EuFeTeO6 [P-31c]
functional: r²SCAN+U
effective mass of electrons: 12.00 m0

lead sulfide (PbS) [P63/m, #176]
functional: r²SCAN+rVV10
Pb 6s orbital occupancy per atom: 1.9
barycentre of the filled part of the Pb 6s band referenced to the valence band edge Ev: -6.96 eV
Pb 6p orbital occupancy per atom: 1.6
S 3p orbital occupancy per atom: 4.7
barycentre of the filled part of the S 3p band referenced to the valence band edge Ev: -2.03 eV

Cu2S3Sr2 [C2/m, #12], (310) facet, outermost layer Cu, subsurface Sr, from the bulk band edges
functional: DFT-HSE06
E_vac − E_VBM: 4.43 eV

AlBa2LaS5 [Cmc21, #36]
functional: r²SCAN+rVV10
constant-volume specific heat (Cv, 298 K): 0.344 J/(g K)

MnRuTc3V3 [R-3m, #166], double counting: fixed, kelvin: 600
functional: r²SCAN+DMFT at 600 K with a fixed double counting
DMFT magnetic-ion character of the band-edge states (lesser of the two edge values, 0 if there is no gap or a broad band defines it): 0.00 %

Co2FeRuS5 [P21]
functional: r²SCAN+rVV10
E_form: -0.50 eV/atom

Nb2O9Sr4 [P63/m, #176]
functional: DFT-r2SCAN
electric field gradient Vzz at Nb: 8.38 ×10²¹ V/m²
asymmetry parameter of the electric field gradient at Nb: 0.00
Nb quadrupolar coupling constant CQ (absolute value): 64.8 MHz
highest NQR transition frequency for Nb: 10.8 MHz

BeCuGaSe3 [Cm, #8], Ga antisite on the Cu site (GaCu)
functional: r²SCAN with HSE06 band edges
remark: further charges may be stable
ZPL energy for hole capture by the +1 charge state: 0.98 eV
relaxation energy E_rel (hole capture, initial charge +1): 0.43 eV
average phonon energy for hole capture in charge state +1: 31 meV
Huang–Rhys factor (lower bound) for hole capture in the +1 charge state: 13.9
classical barrier height Eb for nonradiative h⁺ capture at q = +1: 0.18 eV
peak emission energy Eem for hole capture at charge +1 (if radiative): 0.56 eV

Fm-3m HfO2(110) on F-43m BeTe(110)
functional: r²SCAN+rVV10
interface separation energy: 0.84 J m-2
smallest cross-interface atomic separation: 1.47 Å
interface dipole potential: -0.66 eV

AsGaSiTe, 2D slab, bilayer, one layer rotated by 180°, Te directly above As
functional: rev-vdW-DF2
binding energy per unit area between the two layers: 0.171 J m-2

AgLa3O6 [P2/m, #10]
functional: DFT-PBEsol
lowest q = 0 optical phonon frequency ν_opt (minus sign if imaginary): 55.97 1/cm

Lu6O12W [R-3, #148]
functional: DFT-r2SCAN
cohesive energy including spin-orbit coupling: 7.10 eV/atom

Mn2O6SbYb [P21/c, #14]
functional: r²SCAN+U
E_above_hull: 40 meV atom⁻¹
calculated density: 6.98 g/cc
heat of formation with spin-orbit effects included: -2.308 eV/atom

CdHg2Te5Zn2 [R3m, #160]
functional: DFT-PBEsol
remark: doubtful: the gap is so narrow that the bands may be crossed or inverted
computed min. direct gap: 0.054 eV

GeNiZr [P-62m, #189]
functional: HISS+SOC
computed Eg: 0.00 eV

iridium disulfide (IrS2) [Pnma, #62], H interstitial defect (H_{i})
functional: DFT-HSE06
charge-state transition level (+/-) referenced to the VBM: 0.79 eV
charge-state transition level (+/-) under the CBM: 0.35 eV

B3Ba4KN6 [Im-3m, #229]
functional: DFT-r2SCAN
compression modulus: 67 GPa

STe5Zn6 [P3m1, #156]
functional: M06-2X
computed min. direct gap: 4.007 eV
median optical transition energy: 8.233 eV

Au4MnZn5 [P4/mmm, #123]
functional: DFT-r2SCAN
density of states at the Fermi energy: 0.23 per eV per atom

CrFeRu2 [P4/mmm, #123]
functional: DFT-r2SCAN
ρλ along the worst axis: 7.12 ×10⁻¹⁶ Ω m²
spin polarisation of the current: -7 %

Co3Nb2 [I4/mmm, #139]
functional: PET-OMat-S (machine-learned potential)
volume: 13.8 Å³/atom

iron(III) selenate (Fe2(SeO4)3) [R-3, #148], for T = 300 K
functional: r²SCAN+U
phonon frequency below which 50% of the heat is carried: 48 1/cm
phonon frequency below which 90% of the heat is carried: 204 1/cm

Cu2In4PSbTe4 [C222, #21]
functional: revTPSS
remark: doubtful: it includes the strain energy of another functional's geometry
E_form: -0.13 eV/atom

trimanganese carbide (Mn3C) [Pnma, #62]
functional: DFT-r2SCAN
E_form: 0.02 eV/atom
lab value: formation enthalpy = -3.6 kcal/mol (298 K)

dyscrasite (Ag3Sb) [Pmm2, #25], (001) facet, outermost layer Sb, subsurface Ag
functional: DFT-r2SCAN
work function φ: 4.44 eV

Cu2K2S4Th [C2/m, #12], at 1.5 gigapascals
functional: DFT-HSE06
computed Eg: 2.01 eV
lab value: Cu2K2S4Th (C2/m) at ambient pressure: band gap = 2.17 eV (optical measurement)

NiPd [P-6m2, #187]
functional: DFT-r2SCAN
site magnetic moment (max.): 0.96 μB
magnetization: 0.51 T
magnitude of the spin polarization at the Fermi level: 82 %
energy of the lowest non-ferromagnetic order relative to the ferromagnetic state: 28.2 meV per magnetic atom

C10H8N2S [P-1, #2]
functional: r²SCAN+rVV10
modulus of elasticity in shear: 6.8 GPa
E: 17.3 GPa
Poisson ratio (ν): 0.27
calculated density: 1.49 g/cc
bulk modulus: 12.1 GPa
AU: 2.3

Ni21Zn2B20 [I4/mmm], neutral B vacancy, site 16n at 0 0.3 0.35, B-rich
functional: DFT-r2SCAN
E_f: 0.82 eV

CuGaAlO4 [P4122], at 600 K
functional: DFT-r2SCAN
κ_lat: 7.1 W/(m·K)
κ_lat without phonon-isotope scattering: 7.1 W/(m·K)
phonon thermal conductivity for a grain size of 100 nm: 4.6 W/(m·K)
phononic thermal diffusivity: 1.8 mm²/s
isochoric volumetric heat capacity: 3.88 MJ/(m³ K)
Cv-weighted anharmonic phonon linewidth as % of frequency: 3.5

FePt2Zr5 [Pbam, #55]
functional: PET-OMat-S (machine-learned potential)
lowest q = 0 optical phonon frequency ν_opt (minus sign if imaginary): 38.52 1/cm

Co6F11O [C2, #5]
functional: r²SCAN+U
TCW: -179 K
energy span of the magnon dispersion: 39 meV